r2SCAN+U gives Lu3HfV4O12 (P21/m, no. 11) a rigidity modulus of 80 GPa and a Young's modulus (Y) of 210 GPa.
DFT-r2SCAN gives Zr4RhSi (P4/mcc) a plasma energy ħω_p of 2.67 eV, a Fermi velocity v_F (rms) of 2.47 ×10⁵ m/s, a bulk resistivity × electron mean free path of 19.5 ×10⁻¹⁶ Ω m², a smallest principal plasma frequency of 2.26 eV, a largest intraband plasma frequency of 3.33 eV and a product of resistivity and electron mean free path along the most favourable axis of 13.7 ×10⁻¹⁶ Ω m².
SG4 gives Fr2RbH3 (I4/mmm) (-2% biaxial strain in the (100) plane) a volume per atom of 29.7 Å³/atom.
r2SCAN+DMFT at 300 K gives Ba4Os3O12 (R-3m, no. 166) (double counting: following, bands: r2scan, kelvin: 300) a smaller of the magnetic-ion shares of the valence and conduction band edge states in DMFT, taken as 0 when no gap exists or a wide band sets it of 0.00 %.
DFT-r2SCAN gives ordered CaMg0.5Zn4.5 (R-3m, no. 166) a bulk modulus B of 64 GPa.
DFT-r2SCAN predicts that ordered HgSe0.25S0.75 (R3m, no. 160) has a theoretical density of 7.55 g/cm³, a decomposition energy ΔE_d (compound minus competing phases) of 29 meV atom⁻¹, a cohesion energy of 1.87 eV atom⁻¹ and a total DOS at the Fermi energy of 0.01 per eV per atom.
r2SCAN with HSE06 band edges gives a substitutional B impurity at the C site in 24R-SiC (R3m, no. 160) (under growth conditions most conducive to the defect, on the 3a site at (0, 0, 0.24)) a formation energy (charge +1, Fermi level at VBM) of 1.56 eV, a formation energy (charge 0, Fermi level at VBM) of 1.90 eV and a formation energy (charge -1, Fermi level at VBM) of 2.90 eV.
DFT-r2SCAN predicts that lisiguangite (BiCuPtS3) has a volume per atom of 20.2 Å³/atom. In the lab, it shows a volume of 20.32 Å³/atom (diffraction).
DFT-r2SCAN gives rhabdophane-type NdPO4 a largest ω_LO among the polar modes of 1156 cm^-1.
DFT-r2SCAN predicts that SrAu4Sb (F-43m, no. 216) has a dip position in the reflection spectrum of 560 nm and a reflectance R(λ_dip) of 46 %.
DFT-PBEsol predicts that Nb3IrPd2 (P4/mmm) has an elastic constant C33 of 377.7 GPa, an elastic constant C44 of 129.3 GPa, a ν_H of 0.324, an isotropic aggregate V_P of 5.420 km/s, a transverse wave speed c_T in a polycrystalline solid of 2.764 km/s and a Debye temperature from elastic wave velocities of 368.2 K.
DFT-r2SCAN gives Ti3Cu3Ga2 (Pmmm) an imaginary part of the interband dielectric function at 3 eV of 11 and an imaginary part of the interband dielectric function at 5 eV of 11.
DFT (LDA) predicts that MgTl2SiTe2Se2 (C2) (remark: doubtful: the gap is so narrow that the bands may be inverted) has an electron band mass of 0.22 m_0.
DFT-r2SCAN gives Cr2Ni5Rh2 (P-1, no. 2) an average QTAIM charge of Cr of 0.82 e, an average QTAIM charge of Ni of -0.12 e and an average QTAIM charge of Rh of -0.52 e.
r2SCAN+rVV10 predicts that AgPd3Te6 (R3, no. 146) has a lightness in the CIE L*a*b* color space of 85, an a* (CIELAB colour) of -3, a CIE b* of 3 and a metric chroma C*_ab of 4.
vdW-DF-cx predicts that LiSrAs (Pnma, no. 62) has a magnetization M of 0.00 μB per atom.
r2SCAN-L gives V2MoAu (P4/nmm, no. 129) a calculated E_gap of 0.00 eV.
DFT-r2SCAN gives the 119Sn Mössbauer spectrum of Mg2Sn3 (Imma) a ⟨δ⟩ relative to CaSnO3 or SnO2 of 2.54 mm/s.
HSE06 with spin–orbit coupling gives ScRhSi2 (Pnma) an undoped thermopower S at 300 K with relaxation time inversely proportional to the DOS of -6 μV/K, an undoped thermopower S at 600 K with relaxation time inversely proportional to the DOS of 3 μV/K and an undoped thermopower S at 900 K with relaxation time inversely proportional to the DOS of 8 μV/K.
DFT-r2SCAN predicts that BaIrZn3 (Imma, no. 74) has an imaginary part of the interband dielectric function at 0.5 eV of 21, an imaginary part of the interband dielectric function at 0.75 eV of 20, an imaginary part of the interband dielectric function at 1 eV of 17, an imaginary part of the interband dielectric function at 1.25 eV of 12, an imaginary part of the interband dielectric function at 1.5 eV of 7.6 and an imaginary part of the interband dielectric function at 2 eV of 9.7.
DFT-r2SCAN predicts that Ta3GeB (Cmcm) (remark: metallic, and in good metals electrons carry most of the heat) has a Pugh's ratio B/G of 1.94, a P-wave velocity V_P of 5.21 km/s, a transverse acoustic velocity of 2.88 km/s, an average sound velocity of 3.21 km/s, a θ_D of 387 K and a minimum lattice thermal conductivity of 1.0 W/(m·K).
DFT-PBEsol predicts that a neutral Kr interstitial in NaZnP (P63/mmc) (24-atom cell) has a calculated width of the largest electronic gap close to E_F of 0.962 eV and a calculated energy of the lowest unoccupied state relative to the highest occupied state of 0.962 eV.
r2SCAN+D3(BJ) predicts that MoNbS4 (Amm2, no. 38) (remark: doubtful) has a relative energy E_rel (reference: Pmmn ordering) of 7.259 meV atom⁻¹.
DFT-r2SCAN gives Y3Mg3AgAl2 (P-62m, no. 189) a real part of the dielectric function at 633 nm of -8.7 and an Im(ε) at 633 nm of 23.
DFT-r2SCAN gives the (110) surface of ScNiSn (F-43m) (4.3 Å film) a workfunction of 3.81 eV.
DFT-r2SCAN gives CaHgPb (P63/mmc, no. 194) an imaginary part of the interband dielectric function at 0.5 eV of 7.8, an imaginary part of the interband dielectric function at 0.75 eV of 15, an imaginary part of the interband dielectric function at 1 eV of 56, an imaginary part of the interband dielectric function at 1.25 eV of 44, an imaginary part of the interband dielectric function at 1.5 eV of 36 and an imaginary part of the interband dielectric function at 2 eV of 26.
DFT-r2SCAN gives Sr2PtO4 (I41/acd) a formation energy relative to the convex hull of 12 meV atom⁻¹, a cohesion energy of 5.06 eV atom⁻¹, a theoretical density of 7.34 g/cm³ and a DFT+SOC formation energy of -2.125 eV atom⁻¹.
DFT-r2SCAN predicts that phase Egg (AlSiO3(OH)) (at 600 kelvin) has a phonon frequency at which cumulative κ_lat reaches 50% of the total of 147 cm^-1 and a phonon frequency at which cumulative κ_lat reaches 90% of the total of 451 cm^-1.
r2SCAN with spin–orbit coupling gives p-type carriers in TmRh3C (Pm-3m, no. 221) (remark: The undoped crystal's own electrons and holes change the coefficient by 10 μV/K or more up to 10²⁰ per cm³ at 300 K, up to 10²¹ at 600 K and up to 10²¹ at 900 K, and the second set's often at heavier doping and lower temperature too. Those values, of which some even have their sign reversed, hang on the overlap, and on giving electrons and holes the same relaxation time. r2SCAN can close a real gap. In the DFT code and without spin-orbit coupling, HSE06 gives these bands no gap) a peak thermoelectric power factor per relaxation time at 300 K of 10 ×10¹⁰ W/(m K² s), a peak thermoelectric power factor per relaxation time at 600 K of 16 ×10¹⁰ W/(m K² s) and a peak thermoelectric power factor per relaxation time at 900 K of 19 ×10¹⁰ W/(m K² s).
WC predicts that zinc-blende InP (F-43m) (+3.6% shear strain between [110] and [001]) has an elastic strain energy of 4.460 meV atom⁻¹ and a τ_shear of 1.568 GPa.
r2SCAN+rVV10 shifted to the HSE06 gap gives AcBrCl2 (Pm, no. 6) a direct-transition absorption onset at α = 1 × 10⁴ cm⁻¹ of 6.22 eV, a calculated absorption onset relative to the band gap of 0.42 eV, a direct-transition absorption onset at α = 10 × 10⁴ cm⁻¹ of 6.69 eV, a coefficient of direct absorption for 589 nm light of 0.00 per μm and a maximum theoretical PV efficiency for a 0.5-micrometer-thick absorber (direct absorption only) of 0.0 %.
r2SCAN+rVV10 gives H3SI (R3m) an energy separation between the two highest valence bands of 0.05 eV.